La₄Cu₆MnS₁₀ (space group P1̄) | LDA | spin magnetic moment of Mn: 3.96 μ_B
half-Heusler MnPtSn (space group F-43m) | HSE06+D3 (remark: D3 may have made this false) | spin magnetic moment of Mn: 4.32 μ_B; vs experiment: ordered moment = 3.52 μB (cubic half-Heusler, for Mn, 2 K, powder neutron diffraction)
h-YMnO₃ (space group P6₃cm) | revPBE+D3 | spin magnetic moment of Mn: 3.06 μ_B; vs experiment: ordered moment = 2.9 μB (hexagonal, for Mn, 30 K, neutron powder diffraction)
spinel MnV₂O₄ | SCAN | spin magnetic moment of Mn: 3.88 μ_B | spin magnetic moment of V: 1.53 μ_B; vs experiment: ordered moment = 4.2 μB (for Mn, roughly, at 5 K, by neutron diffraction, on a powder), ordered moment = 1.3 μB (for V, roughly, at 5 K, by neutron diffraction, on a powder)
CdCl2-type MnCl₂ | r2SCAN+U+rVV10 | spin magnetic moment of Mn: 4.50 μ_B